First-principles data

DFT-r2SCAN predicts that Zr₂WCo₃ (No. 166) has a zz component of the Zr electric-field-gradient tensor in its principal axis system of 2.53 ×10²¹ V/m², an EFG asymmetry parameter η at the Zr site of 0.00, a magnitude of CQ(Zr) of 10.8 MHz, a highest nuclear quadrupole resonance frequency of zirconium of 3.23 MHz, a zz component of the W electric-field-gradient tensor in its principal axis system of -1.87 ×10²¹ V/m² and an EFG asymmetry parameter η at the W site of 0.00.
DFT-r2SCAN predicts that Tb₂O(SeO₃)₂ (No. 138) (evaluated at temperature T = 600 K) has a κL along a in a single 100 nm grain of 1.3 W/m·K, a b-axis lattice thermal conductivity of a single 100 nm grain of 1.3 W/m·K and a c-axis lattice thermal conductivity of a single 100 nm grain of 1.9 W/m·K.
r2SCAN+rVV10 predicts that α-W(110)/copper niobium selenide (100) has a shortest interatomic distance across the interface of 2.55 Å and an interface dipole of -0.17 eV.
DFT-r2SCAN gives Ba₂CuGa₂ (No. 12) a formation energy of -0.3 eV per atom.
DFT-PBEsol predicts that Hf₂ZrGa₃Al₆ (No. 69) (under biaxial strain of +1.6% in the (001) plane) has a min. optical phonon freq. at Γ (imag. as negative) of 70.71 cm^-1.
DFT-r2SCAN gives YIrIn2 (Cmcm) a real part of the dielectric function at 633 nm of 2.4 and an imaginary part of the dielectric function at 633 nm of 18.
r2SCAN+rVV10 gives Ce3GaBr3 (Pm-3m) a 4p-projected electron count per Ga site in the occupied bands of 2.2, an occupied Ga 4p band center relative to the Fermi level of -1.29 eV, a 4p-projected electron count per Br site in the occupied bands of 5.2 and an occupied Br 4p band center relative to the Fermi level of -5.92 eV.
r2SCAN+rVV10 shifted to the HSE06 gap predicts that Ca₂MgBi₂ (No. 36) has a refractive index at 589 nm for light polarized along a of 4.38, a refractive index at 589 nm for light polarized along b of 4.66 and a nc(589 nm) of 4.16.
r2SCAN+U gives CuNiMnO₄ (No. 74) a hull distance of 50 meV/atom and a crystal density of 5.63 g/cm³.
DFT-r2SCAN gives Mo_Cr in NbCrPt₆ (No. 123) (substitution level 1/4) a unit cell dimension a of 3.951 Å, a unit-cell edge length c of 7.883 Å, an average bond length at the dopant site (12 nearest neighbors) of 2.780 Å and a change in average atomic volume of 0.437 %.
r2SCAN+D3(BJ) predicts that triclinic tetrathiafulvalene (C₆H₄S₄) (at 1.5 GPa) has a unit cell dimension a of 7.493 Å, a b of 8.153 Å, a unit-cell edge length c of 12.35 Å, a crystal density of 1.881 g/cm³, an average distance from each atom to its closest neighbor of 1.305 Å and a shortest C–neighbor distance in the first coordination shell of 1.078 Å. Experiment gives C6H4S4 (P-1) a = 8.31, b = 12.78, c = 7.958 Å (100 K, X-ray diffraction, on the paper's own axes).
r2SCAN+rVV10 gives C₁₂H₁₄Cl₂N₂Pd (No. 2) a formation energy of -0.1 eV per atom.
r2SCAN+rVV10 gives alpha-PtI₄ an avg. Bader charge (Pt) of 0.08 e and an avg. Bader charge (I) of -0.02 e.
r2SCAN+rVV10 gives the (31̄2̄1) surface plane of Ag₆Sn₃Ge₄Si₃P₁₂ (No. 146) (remark: may be polar) a surface energy γ of 1.0 J m⁻².
r2SCAN+rVV10 predicts that NaDySe₂ (No. 166) (evaluated at temperature T = 600 K) has a lattice thermal conductivity (κl) along [100] of 2.2 W/m·K, a κL,b of 2.2 W/m·K and a lattice thermal conductivity along [001] of 0.84 W/m·K.
r2SCAN+rVV10 predicts that Cs₂RbAg₂Br₇ (No. 139) has a reflectance (λ = 450 nm) of 2 %, a reflectance (λ = 550 nm) of 4 %, a reflectance (λ = 633 nm) of 15 % and a reflectance (λ = 650 nm) of 22 %.